Computed values

* anti-CdI2-type tantalum hemicarbide (Ta2C): PET-OMAD-S (machine-learned potential) softest optical mode frequency at q = 0 (negative if unstable) 117.7 cm-1, average linear CTE at 300 K 5.275 10⁻⁶/K, in-plane (⊥ c) coefficient of linear thermal expansion at 300 K 5.708 10⁻⁶/K, linear thermal expansion coefficient parallel to the c axis at 300 K 4.411 10⁻⁶/K, mean Gruneisen parameter ⟨γ⟩ (300 K) 1.524, Cp (300 K) 59.61 J/(mol K) [expt.: linear thermal expansion coefficient = 7.8 10⁻⁶/K, heat capacity = 60.95 J/(mol K) (298.15 K)]
* cubic Si₃C₅ (P4̄3m): PET-OMAD-S (machine-learned potential) average linear CTE at 300 K 3.065 10⁻⁶/K, mean Gruneisen parameter ⟨γ⟩ (300 K) 0.941, Cp (300 K) 100.96 J/(mol K), S(298.15 K) 57.448 J/(mol K)
* tetragonal GaInN₂ (P4̄m2): PET-OMAD-S (machine-learned potential) softest optical mode frequency at q = 0 (negative if unstable) 140.2 cm-1, average linear CTE at 300 K 4.437 10⁻⁶/K, mean Gruneisen parameter ⟨γ⟩ (300 K) 0.860, Cp (300 K) 75.88 J/(mol K), S(298.15 K) 80.48 J/(mol K)
* monoclinic AlB₃N₄ (Cm): GGA-PBEsol average linear CTE at 300 K 2.569 10⁻⁶/K, mean Gruneisen parameter ⟨γ⟩ (300 K) 0.914, Cp (300 K) 87.92 J/(mol K), S(298.15 K) 46.192 J/(mol K)
* fcc palladium (Pd), at a pressure of 8 GPa: GGA-PBEsol average linear CTE at 300 K 8.464 10⁻⁶/K, mean Gruneisen parameter ⟨γ⟩ (300 K) 2.127, Cp (300 K) 25.25 J/(mol K), S(298.15 K) 34.15 J/(mol K) [expt.: Pd (Fm-3m) at ambient pressure: linear thermal expansion coefficient = 11.7 10⁻⁶/K (annealed), standard entropy = 37.6 J/(mol K) (298.15 K, evaluated compilation); Pd (fcc, Fm-3m) at ambient pressure: Grüneisen parameter = 2.23 (298 K, from expansion, compressibility and heat capacity), heat capacity = 25.5 J/(mol K)]
* MgBNi3 (Pm-3m): PET-OMAD-S (machine-learned potential) softest optical mode frequency at q = 0 (negative if unstable) 81.20 cm-1, average linear CTE at 300 K 10.57 10⁻⁶/K, mean Gruneisen parameter ⟨γ⟩ (300 K) 1.591, Cp (300 K) 105.90 J/(mol K), S(298.15 K) 132.60 J/(mol K)
* L12 AuCu3 (Pm-3m): GGA-PBEsol average linear CTE at 300 K 13.64 10⁻⁶/K, mean Gruneisen parameter ⟨γ⟩ (300 K) 2.244, Cp (300 K) 98.60 J/(mol K), S(298.15 K) 143.08 J/(mol K) [expt.: linear thermal expansion coefficient = 15.9 10⁻⁶/K (Cu3Au I, ordered, 293 K), heat capacity = 24.5 J/(mol K) for Cu0.75Au0.25 (298.15 K, isothermal calorimetry), standard entropy = 37.15 J/(mol K) for Cu0.75Au0.25 (S(298.15 K) - S(0) from isothermal calorimetry)]
* tetragonal TbAgS₂ (P4̄2₁m): PBEsol, harmonic, at constant volume harmonic lattice specific heat at 298 K computed with the PBEsol functional 93.6 J/(mol K)
* orthorhombic Zr₅TiO₂ (P222₁): PBEsol, harmonic, at constant volume harmonic lattice specific heat at 298 K computed with the PBEsol functional 175.2 J/(mol K)
* cubic ScAg₂Al (Fm3̄m): PET-OMAD-S (machine-learned potential) softest optical mode frequency at q = 0 (negative if unstable) 97.54 cm-1, average linear CTE at 300 K 16.88 10⁻⁶/K, mean Gruneisen parameter ⟨γ⟩ (300 K) 2.156, Cp (300 K) 97.76 J/(mol K), S(298.15 K) 150.24 J/(mol K)
* hexagonal CsTc₃Te₃ (P6₃/m): a learned potential, harmonic, at constant volume, on a structure that the potential relaxed and DFT didn't harmonic vibrational heat capacity at T = 298 K using a machine-learning force field (MLFF) 166.6 J/(mol K)
* KI (Fm-3m): GGA-PBE average linear CTE at 300 K 44.46 10⁻⁶/K, mean Gruneisen parameter ⟨γ⟩ (300 K) 1.648, Cp (300 K) 52.60 J/(mol K), S(298.15 K) 109.18 J/(mol K) [expt.: linear thermal expansion coefficient = 40 10⁻⁶/K (300 K), Grüneisen parameter = 1.47 (NaCl structure, high-temperature limit), heat capacity = 52.93 J/(mol K) (298 K), standard entropy = 106.3 J/(mol K) (298.15 K, evaluated compilation)]
* half-Heusler LiInGe: PET-OMAD-S (machine-learned potential) softest optical mode frequency at q = 0 (negative if unstable) 181.6 cm-1, average linear CTE at 300 K 20.20 10⁻⁶/K, mean Gruneisen parameter ⟨γ⟩ (300 K) 1.483, Cp (300 K) 71.88 J/(mol K), S(298.15 K) 101.58 J/(mol K)
* Li2ZnF4 (C2/m): PBEsol, harmonic, at constant volume harmonic lattice specific heat at 298 K computed with the PBEsol functional 144.9 J/(mol K)
* Li5NiCuSi2 (P3m1): PBEsol, harmonic, at constant volume harmonic lattice specific heat at 298 K computed with the PBEsol functional 188.1 J/(mol K)
* tetragonal CeSbN (P4/nmm): r2SCAN, harmonic, at constant volume r2SCAN harmonic phonon heat capacity at 298 K 67.5 J/(mol K)